formula & symmetry & case & functional & remark & result & measured \\
\hline
intermetallic Pd2AuAl2 & P4/mbm, #127 & - & r2SCAN & - & R(450 nm) 50 %; R(550 nm) 42 %; R(633 nm) 50 %; R(650 nm) 52 % & - \\
sodium cerium gold phosphide NaCeAu2P2 & P-3m1, #164 & - & r2SCAN & - & average partial charge on sodium by Bader partitioning 0.85 e; average partial charge on cerium by Bader partitioning 1.69 e; average partial charge on gold by Bader partitioning -0.53 e; average partial charge on phosphorus by Bader partitioning -0.74 e & - \\
C16H16ClNO3S & P2_1, #4 & - & r2SCAN+rVV10 & - & average volume per atom 9.9 A^3/atom & - \\
strontium silver oxide SrAgO2 & P4/mmm, #123 & uniaxial strain ∥ [001]: +1.6%, transverse dimensions constant & HISS & - & wavenumber of the lowest-lying optical phonon at the Brillouin zone centre (negative if imaginary) 104.7 cm^-1 & - \\
La4NiPt3Si4 & C2 & at 1.5 GPa & r2SCAN+rVV10+SOC & - & N(E) within ~0.4 eV of EF 0.636 states/eV per atom & - \\
scandium nickel silicide Sc2NiSi & P2_1/m, #11 & - & r2SCAN & - & modulus of elasticity in shear 56.1 GPa; Young modulus 142 GPa; lateral contraction ratio ν 0.26; mass per unit volume 4.19 g cm⁻³; hydrostatic bulk modulus 98.3 GPa; universal anisotropy index A^U 0.84 & - \\
intermetallic V6AuAl5 & Immm, #71 & - & r2SCAN & - & DOS at the Fermi level 0.26 per eV per atom & - \\
Ti3P-type Nb3Si & - & - & r2SCAN & - & average volume per atom 17.0 A^3/atom & volume 16.95 Å³/atom (diffraction) \\
Cu2SiS3 & Cmc2_1, #36 & Cu diffusing interstitially, ion charge: 1, path: the easiest & HSE06 on a learned potential's paths & - & diffusion energy barrier 0.09 eV & - \\
titanium nickel germanide TiNi5Ge & P-1, #2 & - & r2SCAN & - & formation energy per atom -0.33 eV per atom & - \\
indium gallium zinc oxide (ZnInGaO4) & R3m, #160 & S replacing O (S_O), Wyckoff position 3a at (0, 0, 0.36), chemical potentials most favourable to the defect & r2SCAN with HSE06 band edges & further charges may be stable & ΔHf (EF = E_VBM + Eg/2) 1.41 eV & - \\
cubic SiGe(110) with a cubic NaCl(110) overlayer & - & - & r2SCAN+rVV10 & - & W_sep 0.68 J/m²; shortest interatomic distance across the interface 2.46 angstrom; interface dipole potential step ΔV -1.92 eV & - \\